Simulation summary

Compound	Space group	System	Theory	Remark	Result	experimental value
hexagonal VNb2CN2	P-6m2, No. 187	same cell size and shape as TaNb2CN2	PBEsol	-	resistivity ρ at 300 K 22.0 micro-ohm cm	-
U3O8	Cmmm	-	r2SCAN+U	-	formation energy per atom -3.37 eV/atom	U3O8 (Amm2): formation enthalpy = -854.4 kcal/mol (298 K, combustion calorimetry)
cubic BeRh	Pm-3m, No. 221	-	PBEsol	-	polycrystalline Poisson's ratio ν (Hill average) 0.286; longitudinal wave speed cL in a polycrystal 6.548 km s⁻¹; transverse sound velocity vt of the polycrystalline aggregate 3.585 km s⁻¹; Debye temperature from elastic constants 544.6 K	-
trigonal ScGaN2	P3m1, No. 156	same cell size and shape as ScInN2	PW91+SOC	doubtful	harmonic mean of the directional hole effective masses 0.509 m0	-
monoclinic LiSbP2O7	P2_1, No. 4	-	at 0 K, r2SCAN	-	maximum rij^S 10.63 pm/V; clamped Pockels figure of merit n³r maximised over direction 50.9 pm/V; highest ratio of constant-strain n³r to relative permittivity along the field 5.76 pm/V	-
Zr2TlN	P63/mmc	-	r2SCAN+rVV10	-	crystal density 9.50 g/cc; formation energy with respect to competing phases -33 meV per atom; cohesive energy 5.95 eV/atom; total density of states (TDOS) at EF 0.42 per eV per atom	density = 9.6 g/cm³ (M2AX (211 MAX phase), theoretical density from lattice parameters)
AuIn2	Fm-3m	-	r2SCAN	-	cell volume per atom 23.7 Å³/atom	volume = 22.91 Å³/atom (diffraction)
monoclinic Fe5Al3O12	Pc, No. 7	-	r2SCAN	-	crystal density 4.58 g/cc; formation energy with respect to competing phases 71 meV per atom; cohesive energy 5.63 eV/atom	-
monoclinic Hg2CdCl4	C2/m, No. 12	-	HSE06+D3	-	calculated band gap 3.80 eV	-
cubic Li3As (trilithium arsenide)	Fm-3m, No. 225	-	revPBE+D3(BJ)+SOC	-	harmonic mean of the directional hole effective masses 0.328 m0	-
fluorite-type lanthanum dihydride	-	-	PBE	-	N(E) within ~0.2 eV of EF 0.327 states/eV per atom; mean Fermi velocity ⟨vF⟩ 4.964 10⁵ m/s	-
Mg2Al2SbSe5	R-3m	-	r2SCAN+rVV10	-	formation energy per atom -1.07 eV/atom	-
monoclinic HfZrSi2O8	P2, No. 3	-	MACE-MPA-0+D3(BJ) (machine-learned potential)	-	formation energy per atom -3.13 eV/atom	-
rhombohedral CsRb2Ag3As2	R-3m, No. 166	-	HSE06	-	calculated minimum direct energy gap 1.85 eV	-
cubic MnRh2S4	Fd-3m, No. 227	-	r2SCAN+rVV10	-	largest atom-resolved magnetic moment 3.99 Bohr magnetons; saturation magnetic polarisation Js 0.00 T; min(E_non-FM) − EFM -73.9 meV per magnetic atom	-
orthorhombic CsLaCdTe3	Cmcm, No. 63	-	r2SCAN+rVV10	-	crystal density 5.40 g/cc; formation energy with respect to competing phases -20 meV per atom; cohesive energy 3.68 eV/atom	density = 5.404 g/cm³ (orthorhombic, calculated from X-ray cell)